formula; symmetry; system; functional; remark; result; experiment
Pd4Bi; Imma; -; r2SCAN; -; "bare plasma frequency ω_pl 2.63 eV; rms electron group velocity at E_F 2.20 ×10⁵ m/s; product of resistivity and mean free path 18.8 ×10⁻¹⁶ Ω m²; ħω_p,min 2.44 eV; largest principal plasma frequency 2.80 eV; ρ × λ (best axis) 17.2 ×10⁻¹⁶ Ω m²"; -
tetragonal AgGa2AsSe2; I-4m2, No. 119; -; r²SCAN+rVV10; -; "rms displacement of Ag along c at 298 K 0.150 Å; square root of the mean-square displacement (MSD) of Ag along an axis normal to c at 298 K 0.208 Å; rms displacement of Ga along c at 298 K 0.109 Å; square root of the mean-square displacement (MSD) of Ga along an axis normal to c at 298 K 0.103 Å; rms displacement of As along c at 298 K 0.100 Å; square root of the mean-square displacement (MSD) of As along an axis normal to c at 298 K 0.093 Å"; -
tetragonal Fe3RuRh12; P4/mmm, No. 123; -; r2SCAN; -; magnetic moment 0.25 μB per atom; -
tetragonal Eu2Zn7Al; P-4m2, No. 115; uniaxial strain ∥ [110]: -1%; HSE06; doubtful; "density of states within about 0.2 eV of the Fermi energy 0.477 states/eV per atom; spin polarization P close to the Fermi level -1.55 %"; -
orthorhombic AsNS2Cl6; Immm, No. 71; using the SbNS2Cl6 cell parameters; r²SCAN+D3(BJ); -; harmonic average of the effective mass of holes over crystal directions 1.514 m0; -
NbSi3 electrode on amorphous HfO2; -; -; r2SCAN; "a learned potential made the glass; this method failed a lab check: effective work function on HfO₂"; effective gate work function φ_m,eff 3.687 eV; -
Zr6RhAu5; C2/m; -; r2SCAN; -; "zz component of the Rh electric-field-gradient tensor in its principal axis system -7.48 ×10²¹ V/m²; quadrupole asymmetry parameter for rhodium 0.47"; -
orthorhombic Ca2Mg2Cu; Cmc21, No. 36; -; r2SCAN; -; "mean Bader charge on calcium atoms 1.22 e; mean Bader charge on magnesium atoms 0.17 e; mean Bader charge on copper atoms -2.79 e"; -
rhombohedral KPrO2; R-3m, No. 166; -; r2SCAN; -; "occupation n_3p per K atom 6.0; potassium 3p band centre (filled states only, valence band top at zero) -12.19 eV; occupation n_5d per Pr atom 1.3; praseodymium 5d band centre (filled states only, valence band top at zero) -1.38 eV; occupation n_2p per O atom 5.0; oxygen 2p band centre (filled states only, valence band top at zero) -0.85 eV"; -
trigonal NaSrYBr6; P-31c, No. 163; -; r²SCAN+rVV10; -; "formation energy relative to the convex hull 23 meV per atom; E_coh 3.94 eV per atom; volumetric mass density 3.76 g/cm3"; -
hexagonal BiTeBr; P63mc, No. 186; -; rev-vdW-DF2; -; "lowest Γ-point phonon frequency excluding acoustic modes (imaginary reported as negative) 18.08 cm^-1; orientation-averaged phonon thermal conductivity at 300 K 2.140 W/m-K; lattice thermal conductivity perpendicular to the c axis at 300 K 2.871 W/m-K; average κ_L at 300 K (isotopically pure) 2.153 W/m-K"; BiTeBr (P3m1): thermal conductivity 1.3 W/(m K) (295 K, less the electrons' part, experimental lattice part)
tetragonal Ba2ZrSe2S2; I4/mmm, No. 139; -; r²SCAN+rVV10; -; "shortest Zr–S bond length 2.49 Å; shortest Zr–Se bond length 2.71 Å; shortest Ba–Se bond length 3.21 Å"; -